{"compound": "Pm-3m Ca3PN (110)/I4mm Pb2ZrTiO6 (100) [perovskite (110)]", "method": "r2SCAN+rVV10", "shortest distance across [Å]": 2.23}
{"compound": "KTaO3/SrZrO3 on SrZrO3(001)", "method": "a dielectric-dependent hybrid + spin-orbit coupling", "hole barrier from the first layer into the second [eV]": 0.556, "calculated first layer's gap [eV]": 3.526, "calculated second layer's gap [eV]": 5.925}
{"compound": "Sr2NbWN5", "space_group": "Cmc21", "method": "DFT-r2SCAN", "field gradient Vzz (Nb) [×10²¹ V/m²]": 7.82, "field gradient's asymmetry (Nb)": 0.82, "quadrupole coupling size (Nb) [MHz]": 60.5, "highest NQR line (Nb) [MHz]": 9.52, "field gradient Vzz (W) [×10²¹ V/m²]": -22.8, "field gradient's asymmetry (W)": 0.73}
{"compound": "La2CoGeO6", "space_group": "P21/c", "method": "r2SCAN+U", "electrons per atom (filled shells, La 5d)": 1.1, "band centre from the valence band top (filled shells, La 5d) [eV]": -3.21, "electrons per atom (filled shells, La 4f)": 0.2, "band centre from the valence band top (filled shells, La 4f) [eV]": -2.29, "electrons per atom (filled shells, Co 3d)": 7.2, "band centre from the valence band top (filled shells, Co 3d) [eV]": -2.60}
{"compound": "weberite-type Y3TaO7", "space_group": "C2221", "method": "DFT-r2SCAN", "volume [Å³/atom]": 13.3, "experiment": "volume = 13.17 Å³/atom (diffraction)"}
{"compound": "BiPtF7", "space_group": "P21/c", "method": "DFT-r2SCAN", "electron density of states mass [m_e]": 2.5, "effective density of conduction states at 300 K [per cm³]": 1e+20, "distance to the next conduction band [eV]": 0.00, "hole mass [m_e]": 10, "hole density of states mass [m_e]": 14, "effective density of valence states at 300 K [per cm³]": 1.3e+21}
{"compound": "Im-3m Li (100)/Fd-3m HfW2 (100)", "method": "r2SCAN+rVV10", "work of separation [J/m²]": 2.54, "shortest distance across [Å]": 2.76, "contact potential [eV]": -1.07}
{"compound": "Hf3Fe2Co7", "space_group": "R-3m", "method": "r2SCAN + spin-orbit coupling", "orbital moments (spins along c, Fe) [μB]": 0.071}
{"compound": "D023-ZrGa3", "space_group": "I4/mmm", "method": "DFT-r2SCAN", "mean phonon frequency (Zr) [cm-1]": 180, "mean phonon frequency (Ga) [cm-1]": 144}
{"compound": "C22H24O6S2", "space_group": "P-1", "method": "r2SCAN+rVV10", "energy above hull [meV/atom]": 199, "cohesive energy [eV/atom]": 4.84, "density [g/cm³]": 1.54}
{"compound": "LaNiPdSn2", "space_group": "P4/nmm", "method": "DFT-r2SCAN", "interband ε2 (3 eV)": 10, "interband ε2 (5 eV)": 8.5}
{"compound": "GaSb", "system": "pair made of beryllium on the gallium site and a missing antimony atom", "method": "DFT-HSE06", "remark": "v_Sb can rearrange into a lower defect", "binding energy (positive if they attract) (Fermi level at the valence band's top) [eV]": 0.62, "binding energy (positive if they attract) (Fermi level at mid-gap) [eV]": 0.40, "binding energy (positive if they attract) (between neutral defects) [eV]": 0.91}
{"compound": "Cs2CuFeBr6", "space_group": "I4/mmm", "method": "r2SCAN+U+rVV10", "electron mass (in the ab plane) [m_e]": 5.1, "electron mass (along c) [m_e]": 0.26}
{"compound": "CuZnW2O8", "space_group": "P1", "method": "DFT-r2SCAN", "hole mass (at 15° from a) [m_e]": 5.4, "hole mass (at 13° from [1−1−1]) [m_e]": 13}
{"compound": "Fe7C3", "space_group": "P63mc", "method": "DFT-r2SCAN", "magnetic moment [μB/atom]": 1.49}
{"compound": "HfPtPd2", "system": "(100)-cut slab, ~10 Å slab cut parallel to {110} of the tetragonal parent structure, with Ag occupying the outermost Pd sites", "method": "DFT-r2SCAN", "work function [eV]": 4.47}